| formula | symmetry | case | theory | remark | result | experimental value |
|---|---|---|---|---|---|---|
| VNb11O12 | I4/mmm | - | Meep, on r2SCAN+U | - | wire-grid polarisation extinction ratio for 365 nm light 22.0 dB; TM transmittance of the wire-grid polarizer at 365 nm 65 % | - |
| EuLiSb | Pnma | - | r2SCAN+rVV10 | - | magnitude of e²qQ/h at the Eu site 79.5 MHz; Eu NQR frequency ν_NQR (highest line) 23.0 MHz; electric field gradient Vzz at Sb 4.64 ×10²¹ V/m²; EFG asymmetry parameter η at the Sb site 0.52; magnitude of e²qQ/h at the Sb site 60.9 MHz; Sb NQR frequency ν_NQR (highest line) 17.4 MHz | - |
| PtMgBa3O6 | R-3c | calculated at 600 K | r2SCAN meta-GGA | - | lattice contribution to the thermal conductivity parallel to a 2.2 W/m-K; lattice thermal conductivity κl in the b direction 2.2 W/m-K; c-axis lattice thermal conductivity 3.4 W/m-K | - |
| AgScLa4 | P4/mmm | - | r2SCAN meta-GGA | - | heat of formation -0.06 eV per atom | - |
| FeBaK2O4 | I-4 | - | r2SCAN+U | - | average volume per atom 18.1 Å³/atom | - |
| Bi2HgBaK2 | Pmc21 | - | r2SCAN+rVV10 | - | Ba-5d N(EF) per eV per Ba atom 0.004; Hg-5d N(EF) per eV per Hg atom 0.001; Bi-6s N(EF) per eV per Bi atom 0.00; Bi-6p N(EF) per eV per Bi atom 0.036 | - |
| In4Pd3RhSr2 | P-4m2 | - | r2SCAN meta-GGA | - | resistivity–mean free path product along the worst axis 24.5 ×10⁻¹⁶ Ω m² | - |
| Na3FeSiO7B | P21/m | - | r2SCAN+U | - | mh* (∥ b) 0.66 m₀; a-axis hole mass mh,a 33 m₀ | - |
| Mn2O(BO3) | P21/c | (12-1) surface, ending in O over O, O and 2 O | r2SCAN+U | - | surface LUMO depth below the bulk conduction band minimum 0.23 eV; mean in-plane tensile surface stress 2.4 N/m | - |
| ScBi3O6 | R-3 | - | HSE06 hybrid DFT | - | calculated lowest direct bandgap 3.07 eV | - |
| FeSi4P4 | P1 | - | r2SCAN meta-GGA | - | high-frequency dielectric constant 14.7; ionic permittivity 3.31; index of refraction (n) 3.83; refractive index anisotropy (Δn) 0.184; reflectance in the transparent region below the gap 0.343; high-frequency polarizability α∞ 28.0 Å³ per formula unit | - |
| Sr2LiAsO | P4/mmm | - | HSE12s | - | electron effective mass 0.23 m₀ | - |
| AuAgSr2O4 | C2/m | - | r2SCAN meta-GGA | - | average volume per atom 15.6 Å³/atom | - |
| Al3Mg | P63/mmc | - | r2SCAN meta-GGA | - | g(EF) 0.39 per eV per atom | - |
| orthorhombic SiSe2(010) on tetragonal AgGaSe2(101) | - | - | r2SCAN+rVV10 with HSE06 band edges | - | valence band step from AgGaSe2 to SiSe2 -1.05 eV; conduction band step from AgGaSe2 to SiSe2 0.217 eV | - |
| (103)-oriented CoReTh surface | Imma | - | r2SCAN meta-GGA | - | workfunction 3.57 eV | - |
| ordered CdSiAs0.5P1.5 | C2 | temperature: 300, mass of: Cd, mass: 24.3 | Boltzmann equation in r2SCAN, with Cd's mass set to 24.3 | - | κl,avg (300 K, BTE, r2SCAN, mass of one element modified) 17.70 W/m-K; largest eigenvalue of κ_lat (r2SCAN, phonon BTE, T = 300 K, one element's mass altered) 19.21 W/m-K; r2SCAN BTE phonon thermal conductivity κph in the direction of poorest heat conduction at 300 K, with one element assigned a different mass 16.76 W/m-K; ratio of maximum to minimum directional lattice thermal conductivity at 300 K from the Boltzmann transport equation with r2SCAN and an altered atomic mass for one element 1.15; direction-averaged κL at 300 K without isotope scattering (r2SCAN phonon BTE, modified atomic mass for one element) 17.82 W/m-K; r²SCAN BTE mode-averaged phonon linewidth normalized by frequency at 300 K with mass substitution on one element 0.75 % | - |
| Cd3MnFe4Ga4S16 | P1 | - | HSE06 hybrid DFT | - | average volume per atom 23.0 Å³/atom | - |
| MnKPO3F3 | P21/c | - | r2SCAN+U | - | first moment of the normalized potassium partial phonon density of states 120 cm-1; first moment of the normalized manganese partial phonon density of states 290 cm-1; first moment of the normalized phosphorus partial phonon density of states 640 cm-1; first moment of the normalized oxygen partial phonon density of states 513 cm-1; first moment of the normalized fluorine partial phonon density of states 312 cm-1 | - |
| RhMnLaGe2 | I-4m2 | - | r2SCAN meta-GGA | - | heat of formation -0.81 eV per atom | - |
| LuCu7O12 | Im-3 | - | r2SCAN+U | - | heat of formation -0.96 eV per atom | - |
| Zn3ScLa2 | P63/mmc | - | r2SCAN meta-GGA | - | optical reflectivity R at 450 nm 67 %; optical reflectivity R at 550 nm 66 %; optical reflectivity R at 633 nm 66 %; optical reflectivity R at 650 nm 65 % | - |
| K on CdSe(10-10) | - | - | r2SCAN with HSE06 band edges | this method failed a lab check: a barrier's change between two contacts on one III–V crystal; this method failed a lab check: a barrier's change between two nitrides or other such compounds on Si or Ge | n-type barrier height -0.87 eV; p-type barrier height 2.28 eV | - |
| BiTi8O7 | Cmmm | - | r2SCAN meta-GGA | - | net spin moment μS from a spin-orbit calculation 0.95 μB per formula unit | - |
| Hf2Y2O5Se2 | I4/mmm | Mg_Y defect, growth conditions most conducive to defect formation | r2SCAN with HSE06 band edges | further charges may be stable | defect formation energy at mid-gap 0.42 eV | - |
| NbHgRb2Br6 | R-3m | - | r2SCAN+rVV10 | - | abs(m_spin) on Nb (SOC) 0.70 Bohr magnetons; net spin moment μS from a spin-orbit calculation 1.00 μB per formula unit | - |
| V(C4O4)F·2H2O | P21/c | - | r2SCAN+U+rVV10 | - | energy above hull (E_hull) 180 meV/atom; crystallographic density Dx 2.28 g/cc | - |
| KGaAl2I8 | P-3 | - | r2SCAN+rVV10 | - | per-atom electron population of the occupied I(5p) states 5.3; occupied I 5p band center relative to the valence band maximum -1.99 eV | - |
| rutile VO2 | - | biaxial ε∥ = +0.75%, (110) plane | r2SCAN meta-GGA | - | average volume per atom 9.8 Å³/atom | unstrained VO2 (P42/mnm): volume = 9.77 Å³/atom (diffraction) |
| MgGeN2 | I-42d | Al_Mg defect, in equilibrium with the competing phases the host would decompose into | r2SCAN with HSE06 band edges | - | defect formation energy at mid-gap 0.44 eV | - |
| CsAuCl4 | C2/c | (10-1) surface, ending in Cl over Cl and CsAu, from the bulk band edges | HSE06 hybrid DFT | - | surface ionization energy 8.02 eV | - |
| TlPtSe | C2/m | - | PET-OMat-S (machine-learned potential) | - | Voigt–Reuss–Hill shear modulus 7.14 GPa; modulus of elasticity (Hill average) 18.90 GPa; isotropic Poisson ratio (VRH) 0.324; isotropic aggregate VP 1.680 km s⁻¹; vt (polycrystal) 0.857 km s⁻¹; Debye temperature from elastic constants 95.00 K | - |